{"formula": "TaCoSi", "sg": "Pnma", "xc": "DFT-r2SCAN", "theoretical band gap [eV]": 0.00}
{"formula": "YbBi₂O₄", "sg": "P2₁/m", "xc": "DFT-HSE06", "theoretical band gap [eV]": 0.00}
{"formula": "Bi6SeO12", "sg": "R-3", "xc": "DFT-HSE06", "theoretical band gap [eV]": 3.03}
{"formula": "tetragonal WO₃", "sg": "P4/ncc", "experiment": "WO3 (P21/c): band gap 2.6 eV (bulk)", "xc": "DFT-HSE06", "remark": "doubtful: the cell's symmetry or starting geometry may have kept it from a lower structure", "theoretical band gap [eV]": 1.70}
{"formula": "MoRu2Si", "sg": "P4/mmm", "xc": "rSCAN", "theoretical band gap [eV]": 0.00}
{"formula": "Cs₄La₃NpS₈", "sg": "R3̄m", "xc": "DFT-HSE06", "theoretical band gap [eV]": 1.91}
{"formula": "NaBiO2", "sg": "C2/c", "xc": "DFT-HSE06", "theoretical band gap [eV]": 2.00}
{"formula": "K₂Dy₂NpSe₆", "sg": "C2/m", "xc": "DFT-HSE06", "remark": "4f levels left out", "theoretical band gap [eV]": 2.43}
{"formula": "C10H10O4", "sg": "P21/c", "xc": "DFT-HSE06", "theoretical band gap [eV]": 5.44}
{"formula": "Zr₂N₂Te", "sg": "P3̄m1", "xc": "DFT-HSE06", "theoretical band gap [eV]": 0.00}
{"formula": "SrFeO₃", "sg": "R3m", "experiment": "SrFeO3 (Pm-3m): band gap 0.0 eV (film, ellipsometry)", "xc": "r²SCAN+U", "theoretical band gap [eV]": 0.67}
{"formula": "AlInWO₆", "sg": "P312", "xc": "PBE0", "theoretical band gap [eV]": 4.43}
{"formula": "In₂BP₃O₁₂", "sg": "P6₃/m", "case": "r2SCAN-optimized structure", "xc": "DFT-HSE06", "theoretical band gap [eV]": 6.04}
{"formula": "BaYGe₂", "sg": "Cmcm", "xc": "HSE12s", "theoretical band gap [eV]": 0.00}
{"formula": "Ba(N₃)₂", "sg": "P2₁/m", "xc": "DD-r²SCANH with spin-orbit coupling", "theoretical band gap [eV]": 6.71}
{"formula": "TiTa3O6", "sg": "R-3", "xc": "DFT-HSE06", "theoretical band gap [eV]": 1.27}
{"formula": "K₃InNb₂O₈", "sg": "P3̄m1", "xc": "B3LYP+SOC", "theoretical band gap [eV]": 6.10}
{"formula": "Li₃As", "sg": "Pm3̄n", "case": "using the Li₃P cell parameters", "xc": "DFT-HSE06", "theoretical band gap [eV]": 1.49}
{"formula": "RbBr₂F", "sg": "P4/mmm", "xc": "DFT-HSE06", "theoretical band gap [eV]": 2.76}
{"formula": "NaAsCO", "sg": "R3̄", "xc": "DFT (LDA)", "theoretical band gap [eV]": 1.51}
{"formula": "Cu4Te3S", "sg": "Pmn21", "xc": "DFT-HSE06", "theoretical band gap [eV]": 0.00}
{"formula": "GdErAg₂S₄", "sg": "Cmm2", "xc": "DFT-r2SCAN", "remark": "4f levels left out", "theoretical band gap [eV]": 1.66}
{"formula": "CsCuFe2Br8", "sg": "C2/m", "xc": "DFT-HSE06", "theoretical band gap [eV]": 1.82}
{"formula": "TlAgICl", "sg": "P3m1", "xc": "DFT-HSE06", "theoretical band gap [eV]": 3.14}